With DFT-r2SCAN, we obtain for monoclinic Au2Ca2Ga3Mg (No. 8) a field gradient Vzz (Mg) of -1.11 ×10²¹ V/m², a field gradient's asymmetry (Mg) of 0.54, a quadrupole coupling size (Mg) of 5.36 MHz and a highest NQR line (Mg) of 1.53 MHz.
Calculations on triclinic C16H16O6 (No. 2) with r²SCAN+rVV10 yield a volume of 9.0 Å³ per atom. Experimentally, C16H16O6 (P-1) has a volume of 9.55 Å³/atom (120 K, diffraction).
With DFT-r2SCAN, we obtain for tetragonal Cu3Ga4La2Zn (No. 115) an energy of formation of -0.51 eV per atom.
Calculations on Sr3O2Cl2 (C2/m) with r²SCAN + SOC yield a valence spin splitting of 0.00 meV, a valence spin splitting coefficient α of 0.00 eV Å, a conduction spin splitting of 0.00 meV and a conduction spin splitting coefficient α of 0.00 eV Å.